PET-OMAD-S (machine-learned potential) predicts that fcc elemental lead (Pb) has a mean linear thermal expansion coefficient at 300 K of 31.50 10⁻⁶/K, a mean Grüneisen parameter at 300 K of 2.679, a heat capacity at constant pressure at 300 K of 26.73 J/(mol K) and an entropy at 298.15 K of 64.95 J/(mol K). In the lab, it shows a linear thermal expansion coefficient of 29 10⁻⁶/K (293 K, selected literature value), a Grüneisen parameter of 2.73 (fcc), a heat capacity of 26.5 J/(mol K) (293 K, approximate) and a standard entropy of 64.81 J/(mol K) (298.15 K).
GGA-PBEsol gives rocksalt strontium monoselenide (SrSe) (Fm-3m) a mean linear thermal expansion coefficient at 300 K of 14.46 10⁻⁶/K, a mean Grüneisen parameter at 300 K of 1.460, a heat capacity at constant pressure at 300 K of 49.42 J/(mol K) and an entropy at 298.15 K of 81.42 J/(mol K).
GGA-PBEsol gives Zr3TiN4 (Pm-3m) a mean linear thermal expansion coefficient at 300 K of 6.478 10⁻⁶/K, a mean Grüneisen parameter at 300 K of 1.824, a heat capacity at constant pressure at 300 K of 159.52 J/(mol K) and an entropy at 298.15 K of 148.08 J/(mol K).
GGA-PBEsol gives fcc elemental potassium (K) (remark: doubtful) a mean linear thermal expansion coefficient at 300 K of 59.86 10⁻⁶/K, a mean Grüneisen parameter at 300 K of 1.120, a heat capacity at constant pressure at 300 K of 26.87 J/(mol K) and an entropy at 298.15 K of 61.50 J/(mol K). In the lab, K (Im-3m) shows a linear thermal expansion coefficient of 83 10⁻⁶/K (295 K), a Grüneisen parameter of 1.34 (298 K, from thermal expansion data), a heat capacity of 29.3 J/(mol K) (298 K) and a standard entropy of 64.18 J/(mol K) (298.15 K).